When Bi7O24SrTi6 (space group P1) is calculated with DFT (r2SCAN), the mean atoms-in-molecules (AIM) basin volume for Sr is 15.4 Å^3, the mean atoms-in-molecules (AIM) basin volume for Bi is 17.7 Å^3, the mean atoms-in-molecules (AIM) basin volume for Ti is 7.1 Å^3 and the mean atoms-in-molecules (AIM) basin volume for O is 12.8 Å^3.
We ran DFT (r2SCAN) on ScNbNi4Al2 (space group P4/mmm) and found that its n(Sc 3d) per atom summed over filled states is 2.0, its normalized first moment of the occupied Sc 3d projected density of states about EF is -2.62 eV, its n(Nb 4d) per atom summed over filled states is 4.4, its normalized first moment of the occupied Nb 4d projected density of states about EF is -3.20 eV, its n(Ni 3d) per atom summed over filled states is 8.9 and its normalized first moment of the occupied Ni 3d projected density of states about EF is -2.25 eV.
When ferroelectric orthorhombic O2Zr is calculated with PET-OMat-S (machine-learned potential), the mean atomic volume is 11.6 Å^3/atom. Measurements on it find a volume of 11.28 Å³/atom (diffraction).
We ran DFT (r2SCAN) on HfPt2Zn (space group Pmmn) and found that its mass density is 16.49 g cm⁻³, its energy relative to competing phases is -44 meV per atom, its atomization energy per atom is 5.79 eV/atom and its N(EF) is 0.30 per eV per atom.
We ran r2SCAN+rVV10 shifted to the HSE06 gap on C12H30IN6NaO6 (space group R-3) and found that its n∞ is 1.63, its electronic contribution to the dielectric constant is 2.66, its refractive index at a wavelength of 589 nm is 1.65, its long-wavelength Δn is 0.005, its refractive-index anisotropy at 589 nm is 0.005 and its Abbe's number is 47.
We ran r2SCAN+rVV10 on SnTe2 (space group P6_3mc) and found that its G is 12.3 GPa, its Young's modulus is 32.9 GPa, its Poisson's ratio ν is 0.33, its mass density is 6.53 g cm⁻³, its hydrostatic bulk modulus is 28.4 GPa and its universal anisotropy index A^U is 1.5.
When BaGd2O5Zn (space group Pnma) is calculated with revPBE, the ΔHf is -2.65 eV/atom.
When AsBiSe3 (space group P2_1/m) is calculated with r2SCAN+rVV10, the theoretical logarithmic volume derivative of the minimum direct bandgap is 1.99 eV and the hydrostatic bulk modulus is 16.9 GPa.
When GeI2 (space group P63mc) is calculated with r2SCAN+rVV10, the n(Ge 4s) per atom summed over filled states is 2.0, the normalized first moment of the occupied Ge 4s projected density of states about the VBM is -6.55 eV, the n(Ge 4p) per atom summed over filled states is 1.9, the n(I 5p) per atom summed over filled states is 5.1 and the normalized first moment of the occupied I 5p projected density of states about the VBM is -2.12 eV.
When ordered Hf0.5Zr0.5N (space group P-6m2) is calculated with LAK, the DOS near EF (about ±0.4 eV) is 0.239 states/eV per atom.
When Ag3SiTe4 (space group I-42m) is calculated with r2SCAN+rVV10, the normalized first moment of the occupied Te 5p projected density of states about EF is -2.67 eV.
When Cd2Hg (space group I4/mmm) is calculated with DFT (r2SCAN), the mean atomic volume is 22.8 Å^3/atom.
When Br6GaKTh (space group P-31c) is calculated with r2SCAN+rVV10 shifted to the HSE06 gap, the direct absorption onset at α = 1 μm⁻¹ is 4.52 eV, the theoretical onset energy in excess of the band gap Eg is 0.02 eV, the direct absorption onset at α = 10 μm⁻¹ is 4.66 eV, the linear absorption coefficient (direct transitions, 589 nm) is 0.00 per μm and the limiting efficiency of a 0.5-micrometre-thick solar cell based on the direct absorption spectrum is 0.0 %.
We ran r2SCAN+rVV10 on SbTe2 (space group Cmce) and found that its normalized first moment of the occupied Te 5p projected density of states about EF is -2.62 eV.
We ran r2SCAN+rVV10 on Ba6FGe2N (space group P2_1/c) and found that its principal component of the electric field gradient at the germanium site is 2.80 ×10²¹ V/m², its quadrupole asymmetry parameter for germanium is 0.82, its magnitude of CQ(Ge) is 13.3 MHz, its maximum germanium nuclear quadrupole resonance (NQR) frequency is 2.08 MHz, its principal component of the electric field gradient at the nitrogen site is 0.193 ×10²¹ V/m² and its quadrupole asymmetry parameter for nitrogen is 0.42.
When SSe5W3 (space group P3m1) is calculated with r2SCAN+rVV10, the DOS near EF (about ±0.2 eV) is 0.365 states/eV per atom, the G_VRH is 28.20 GPa, the Young's modulus (Voigt–Reuss–Hill average) is 69.82 GPa, the C11 is 154.3 GPa, the C12 is -2.77 GPa and the C13 is 27.05 GPa.
We ran DFT (r2SCAN) on CeFe2Ge2 (space group I4/mmm) and found that its ρ × λ (worst axis) is 53.3 ×10⁻¹⁶ Ω m² and its degree of spin polarization of the current is 3 %.
We ran r2SCAN and HSE06 on B4EuO7 (space group Pmn2_1) and found that its largest longitudinal component of the piezoelectric stress tensor in any direction is 0.54 C/m², its maximum d33 over all directions is 1.7 pC/N, its largest shear component of the piezoelectric strain tensor is 2.6 pC/N, its hydrostatic d coefficient magnitude is 2.7 pC/N, its largest longitudinal open-circuit electric field per unit uniaxial stress is 20.6 mV m/N and its highest thickness coupling coefficient k_t² is 1.1 %.
When the (100) surface of Ag2CdS4Si (space group I-42m) (11.0 Å thick film) is calculated with HSE12, the theoretical lowest direct bandgap is 2.529 eV. Experiment gives bulk Ag2CdS4Si (Pmn21) a band gap of 2.56 eV (powder, diffuse reflectance).
When the Ti_In-Mg_In complex in bixbyite In2O3 (space group Ia-3) is calculated with PBE0 (remark: the host may rearrange around Mg_In–Ti_In(+2)), the (+/2+) defect level above the top of the valence band is 0.58 eV.
We ran hybrid DFT (HSE06) on Mg2ZnS2Te (space group Cmc21) and found that its theoretical bandgap energy is 3.54 eV.
We ran DFT (r2SCAN) on CrO12Pu3Tl2 (space group C2/m) and found that its abs(m_spin) on Cr (SOC) is 2.14 μ_B and its total spin moment (SOC included) is 7.70 μB per formula unit.
We ran DFT (r2SCAN) on Pd2Y2Zn3 (space group C2/m) and found that its electronic DOS at the Fermi energy is 0.47 per eV per atom.
We ran DFT (r2SCAN) on the (100) surface of L21 GaMnNi2 (terminated by half a layer of MnGa over 2 Ni) and found that its surface energy is 2.16 J/m^2.
When Zn4GaSn (space group F-43m) is calculated with DFT (r2SCAN), the intraband plasma frequency is 10.02 eV, the root-mean-square Fermi velocity is 14.1 ×10⁵ m/s and the ρ0λ product is 7.21 ×10⁻¹⁶ Ω m².
When NiAs-type AuSn is calculated with PET-OMat-S (machine-learned potential), the wavenumber of the lowest-lying optical phonon at the Brillouin zone centre (negative if imaginary) is 43.19 cm^-1.
We ran DFT-PBEsol on Br2Cl4K2Mn (space group I4/mmm) (under uniaxial strain of +1.2% in the [001] direction) and found that its mean atomic volume is 26.2 Å^3/atom.
When the V_Mg defect in MgO3Zn2 (space group Imm2) is calculated with hybrid DFT (HSE06), the (0/2+) defect level above the top of the valence band is 0.47 eV, the (0/2+) defect level below the bottom of the conduction band is 2.73 eV, the (−/0) defect level above the top of the valence band is 1.14 eV, the (−/0) defect level below the bottom of the conduction band is 2.07 eV, the (2−/−) defect level above the top of the valence band is 1.80 eV and the (2−/−) defect level below the bottom of the conduction band is 1.41 eV.
We ran hybrid DFT (HSE06) on the (001) surface of Eu2W3O12 (space group C2/c) (ending in O over WO, from the bulk band edges) and found that its surface EA is 5.22 eV.
When ordered GeS0.5Se1.5 (space group Cm) (under biaxial strain of -3.6% in the (001) plane) is calculated with rVV10, the wavenumber of the lowest-lying optical phonon at the Brillouin zone centre (negative if imaginary) is 62.47 cm^-1.
We ran hybrid DFT (HSE06) on As2BiCsZn4 (space group P4/mmm) (under uniaxial strain of -1% in the [001] direction) and found that its strain energy is 0.358 meV per atom and its uniaxial stress (tension positive) is -0.407 GPa.
When BiEr5Pt2 (space group I4/mcm) is calculated with DFT (r2SCAN) (remark: metallic, and in good metals electrons carry most of the heat), the K/G is 2.91, the longitudinal sound velocity vL is 2.97 km/s, the transverse sound velocity is 1.44 km/s, the average elastic wave velocity vm is 1.62 km/s, the Debye temperature θD is 164 K and the minimum lattice thermal conductivity κ_min is 0.38 W/m·K.